Computed values

When ZrMoI2Br4 (space group No. 12) is calculated with r2SCAN+U, the calculated least direct gap is 0.83 eV.
We ran hybrid DFT (HSE06) on TiCl2 (space group No. 225) and found that its net magnetic moment is 0.67 μB/atom.
When ordered Mg0.5Zn0.5O (space group No. 187) is calculated with mBJ, the calculated band gap is 3.26 eV. Experiment gives Mg0.5Zn0.5O (alloy) a band gap of 4.5 eV (film, metastable solid solution).
We ran DFT (PBEsol) on hexagonal La2O2S (+4.5% biaxial strain in the (0001) plane) and found that its mean electron effective mass is 0.97 m_e.
We ran GW (G₀W₀@PBE) on ordered Ga0.5Al0.5Sb0.5P0.5 (space group No. 8) and found that its calculated band gap is 1.16 eV.
We ran r2SCAN+rVV10 on Ba2MnCd3Sb4 (space group No. 156) and found that its largest atomic moment is 4.39 μB, its magnetisation is 0.00 T and its lead of parallel spins over the best other order is -46 meV per magnetic atom.
We ran SevenNet-0 (machine-learned potential) on NbMoCN (space group No. 156) and found that its elastic constant C44 is 94.74 GPa, its Poisson's ratio (Hill average) is 0.354, its longitudinal speed of sound in a polycrystal is 7.657 km/s, its transverse speed of sound in a polycrystal is 3.639 km/s and its elastic Debye temperature is 550.2 K.
When ThCu2 (space group No. 191) is calculated with DFT (r2SCAN), the volume is 19.2 Å³/atom. Experiment gives it a volume of 19.02 Å³/atom (diffraction).
When CsCuZrSe3 (space group No. 63) is calculated with r2SCAN+rVV10, the lowest optical vibration at Γ is 32 cm⁻¹ and the highest vibration at Γ, with the longitudinal shift is 248 cm⁻¹.
We ran DFT (PBEsol) on Al3N2Sb (space group No. 156) and found that its formation energy is -0.78 eV/atom.
We ran r2SCAN+U+rVV10 on RbCrCl3 (space group C2/c) and found that its formation energy is -1.75 eV/atom.
We ran r2SCAN+rVV10 on zinc-blende Ge0.5Si0.5 and found that its hole mass in the heaviest direction is 0.25 mₑ, its holes' distance to the next band at their edge is 0.00 eV, its electrons' least distance to the next band, among the states near their edge is 0.31 eV, its holes' least distance to the next band, among the states near their edge is 0.00 eV and its complexity factor of the electrons is 8.5.
We ran DFT (PBE) on Rb2PtI6 (space group P4/mnc) and found that its volume is 42.6 Å³/atom. Experimentally, Rb2PtI6 (Fm-3m) has a volume of 39.20 Å³/atom (diffraction).
We ran DFT (r2SCAN) on CaAlSi (space group No. 187) and found that its volume is 22.3 Å³/atom.
We ran DFT (PBE) on a free-standing 2D crystal of GeSe (on the lattice of SnSe) (remark: without LO-TO splitting) and found that its highest zone-center phonon frequency is 243 cm-1.
When NbO(PO4) (space group P4/n) is calculated with r2SCAN+rVV10, the net magnetic moment is 0.00 μB/atom.